{"formula": "CuMg2AlS4", "sg": "I-4", "xc": "r²SCAN+D4", "lowest zone-center optical phonon frequency (negative if imaginary) [cm⁻¹]": 95.08, "relative permittivity ε_r (electronic contribution, averaged over directions)": 4.718, "polarization-averaged long-wavelength refractive index": 2.172, "Δn (n_e − n_o)": 0.030}
{"formula": "MgLa2Ga3", "sg": "P4/mmm", "xc": "DFT (PBEsol)", "lowest zone-center optical phonon frequency (negative if imaginary) [cm⁻¹]": 61.02}
{"formula": "SrMgZnGa2", "sg": "I-4m2", "case": "ε_biax = +1.5% in the (110) plane, all other strains zero", "xc": "hybrid DFT (HSE06)", "lowest zone-center optical phonon frequency (negative if imaginary) [cm⁻¹]": 89.18}
{"formula": "PtAg3", "sg": "Pm-3m", "case": "at 4 GPa", "xc": "SevenNet-l3i5 (machine-learned potential)", "lowest zone-center optical phonon frequency (negative if imaginary) [cm⁻¹]": 118.6}
{"formula": "CdHgZn2S4", "sg": "R3m", "xc": "DFT (PBEsol)", "lowest zone-center optical phonon frequency (negative if imaginary) [cm⁻¹]": 26.93}
{"formula": "Ga2Al3P4As", "sg": "Imm2", "case": "at a pressure of 2 GPa", "xc": "PET-OMAD-S (machine-learned potential)", "lowest zone-center optical phonon frequency (negative if imaginary) [cm⁻¹]": 70.20}
{"formula": "PtNiCuAl3", "sg": "P4mm", "xc": "HSE12", "lowest zone-center optical phonon frequency (negative if imaginary) [cm⁻¹]": 92.82}
{"formula": "bismuth selenide chloride", "sg": "Pmmn", "xc": "SevenNet-l3i5+D3(BJ) (machine-learned potential)", "lowest zone-center optical phonon frequency (negative if imaginary) [cm⁻¹]": -30.39}
{"formula": "CdZn5S4Se2", "sg": "P3m1", "case": "at a pressure of 1 GPa", "xc": "DFT (PBEsol)", "lowest zone-center optical phonon frequency (negative if imaginary) [cm⁻¹]": 30.51, "relative permittivity ε_r (electronic contribution, averaged over directions)": 6.563, "polarization-averaged long-wavelength refractive index": 2.562}
{"formula": "ScMoV4", "sg": "F-43m", "xc": "hybrid DFT (HSE06)", "lowest zone-center optical phonon frequency (negative if imaginary) [cm⁻¹]": -116.6}
{"formula": "4H-germanium", "case": "+3.6% (11-20) biaxial strain", "xc": "PET-MAD-S 1.6 (machine-learned potential)", "lowest zone-center optical phonon frequency (negative if imaginary) [cm⁻¹]": 50.44}
{"formula": "NiMnCr4Se8", "sg": "F-43m", "xc": "DFT (r2SCAN)", "remark": "doubtful: the run may have ended in a false, metastable or unconverged electronic or spin state", "lowest zone-center optical phonon frequency (negative if imaginary) [cm⁻¹]": -488.4}
{"formula": "Be3HgS3Se", "sg": "P3m1", "xc": "BLYP+U", "lowest zone-center optical phonon frequency (negative if imaginary) [cm⁻¹]": 40.01}
{"formula": "InAl3SbAs3", "sg": "P3m1", "xc": "DFT (PBEsol)", "lowest zone-center optical phonon frequency (negative if imaginary) [cm⁻¹]": 37.18}
{"formula": "Ga2SSe2", "sg": "Cm", "xc": "DFT (r2SCAN)", "lowest zone-center optical phonon frequency (negative if imaginary) [cm⁻¹]": 52.23, "isotropic average of the lattice thermal conductivity tensor at 300 K [W m⁻¹ K⁻¹]": 8.855, "isotopically pure lattice thermal conductivity κ_pure at 300 K, averaged over x, y and z [W m⁻¹ K⁻¹]": 9.157}
{"formula": "B2 NiMn", "case": "under uniaxial strain of +4.5% in the [111] direction", "xc": "AM05", "lowest zone-center optical phonon frequency (negative if imaginary) [cm⁻¹]": 219.8}
{"formula": "TlGaCl6", "sg": "C2", "xc": "PET-MAD-S 1.6+D3(BJ) (machine-learned potential)", "lowest zone-center optical phonon frequency (negative if imaginary) [cm⁻¹]": 54.00}
{"formula": "MgCaO2", "sg": "R-3m", "case": "ε_biax = -2.4% in the (0001) plane, all other strains zero", "xc": "DFT (PBEsol)", "lowest zone-center optical phonon frequency (negative if imaginary) [cm⁻¹]": 227.3, "relative permittivity ε_r (electronic contribution, averaged over directions)": 3.677, "polarization-averaged long-wavelength refractive index": 1.918, "Δn (n_e − n_o)": 0.007}
{"formula": "Heusler Co2MnGa", "case": "under uniaxial strain of +4.5% in the [111] direction", "xc": "DFT (PBEsol)", "lowest zone-center optical phonon frequency (negative if imaginary) [cm⁻¹]": 201.8}
{"formula": "Mg5PdAl", "sg": "P4/mmm", "xc": "DFT (PBEsol)", "lowest zone-center optical phonon frequency (negative if imaginary) [cm⁻¹]": 123.1}
{"formula": "BaCdSe2", "sg": "P63/mmc", "xc": "hybrid DFT (HSE06)", "lowest zone-center optical phonon frequency (negative if imaginary) [cm⁻¹]": 36.99}
{"formula": "ZrCoNiSi2", "sg": "I-4m2", "case": "under uniaxial strain of -1% in the [001] direction", "xc": "PET-OMat-S (machine-learned potential)", "lowest zone-center optical phonon frequency (negative if imaginary) [cm⁻¹]": 138.0}
{"formula": "InGaMgO4", "sg": "Imma", "xc": "r²SCAN+D4", "lowest zone-center optical phonon frequency (negative if imaginary) [cm⁻¹]": 97.61, "relative permittivity ε_r (electronic contribution, averaged over directions)": 3.572, "polarization-averaged long-wavelength refractive index": 1.890}
{"formula": "YLuV2O8", "sg": "I-4", "xc": "r²SCAN+D3(BJ)-ATM", "lowest zone-center optical phonon frequency (negative if imaginary) [cm⁻¹]": 130.1, "relative permittivity ε_r (electronic contribution, averaged over directions)": 4.733, "polarization-averaged long-wavelength refractive index": 2.175, "Δn (n_e − n_o)": -0.103}
{"formula": "magnesium carbodiimide", "sg": "R-3m", "case": "+2% (11-20) biaxial strain", "xc": "DFT (r2SCAN)", "lowest zone-center optical phonon frequency (negative if imaginary) [cm⁻¹]": 241.6, "lattice thermal conductivity perpendicular to the c axis at 300 K [W m⁻¹ K⁻¹]": 19.14}
{"formula": "copper zinc tin sulphide", "sg": "I-4", "case": "+1.2% (001) biaxial strain", "measured": "unstrained Cu2ZnSnS4 (I-4): thermal conductivity = 4.72 W/(m K) (300 K), thermal conductivity = 5.1 W/(m K) (single crystal, 295 K, 3-omega method)", "xc": "DFT (PBEsol)", "lowest zone-center optical phonon frequency (negative if imaginary) [cm⁻¹]": 76.50, "isotropic average of the lattice thermal conductivity tensor at 300 K [W m⁻¹ K⁻¹]": 11.61, "lattice thermal conductivity perpendicular to the c axis at 300 K [W m⁻¹ K⁻¹]": 11.78, "c-axis component of the lattice thermal conductivity tensor at 300 K [W m⁻¹ K⁻¹]": 11.27, "isotopically pure lattice thermal conductivity κ_pure at 300 K, averaged over x, y and z [W m⁻¹ K⁻¹]": 11.81}
{"formula": "Y2Sc2Sn2N", "sg": "I4/mmm", "xc": "DFT (PBEsol)", "lowest zone-center optical phonon frequency (negative if imaginary) [cm⁻¹]": 83.76, "phonon contribution to the basal-plane electrical resistivity at 300 K [μΩ-cm]": 67.35, "ρ_c (phonon-limited, 300 K) [μΩ-cm]": 86.12, "λ_ep": 0.351, "electronic mean free path ℓ at 300 K [nm]": 3.210}
{"formula": "AgAlSe2", "sg": "P-4m2", "xc": "DFT (r2SCAN)", "lowest zone-center optical phonon frequency (negative if imaginary) [cm⁻¹]": 47.92, "isotropic average of the lattice thermal conductivity tensor at 300 K [W m⁻¹ K⁻¹]": 1.757, "lattice thermal conductivity perpendicular to the c axis at 300 K [W m⁻¹ K⁻¹]": 2.071, "c-axis component of the lattice thermal conductivity tensor at 300 K [W m⁻¹ K⁻¹]": 1.128, "isotopically pure lattice thermal conductivity κ_pure at 300 K, averaged over x, y and z [W m⁻¹ K⁻¹]": 1.766}
{"formula": "PbIn2SnO6", "sg": "R-3", "xc": "SevenNet-0 (machine-learned potential)", "lowest zone-center optical phonon frequency (negative if imaginary) [cm⁻¹]": 38.77}
{"formula": "ZnPt2In", "sg": "Pmm2", "xc": "MACE-MPA-0 (machine-learned potential)", "lowest zone-center optical phonon frequency (negative if imaginary) [cm⁻¹]": 33.98}
{"formula": "B3Al4P3As4", "sg": "R3m", "xc": "PET-OMAD-S (machine-learned potential)", "lowest zone-center optical phonon frequency (negative if imaginary) [cm⁻¹]": 45.38, "isotropic average of the lattice thermal conductivity tensor at 300 K [W m⁻¹ K⁻¹]": 23.87, "lattice thermal conductivity perpendicular to the c axis at 300 K [W m⁻¹ K⁻¹]": 30.28, "c-axis component of the lattice thermal conductivity tensor at 300 K [W m⁻¹ K⁻¹]": 11.04, "isotopically pure lattice thermal conductivity κ_pure at 300 K, averaged over x, y and z [W m⁻¹ K⁻¹]": 24.02}
{"formula": "BaPb3O4", "sg": "I4mm", "case": "under uniaxial strain of +1.5% in the [100] direction", "xc": "DFT (r2SCAN)", "lowest zone-center optical phonon frequency (negative if imaginary) [cm⁻¹]": 60.33, "relative permittivity ε_r (electronic contribution, averaged over directions)": 5.426, "polarization-averaged long-wavelength refractive index": 2.329}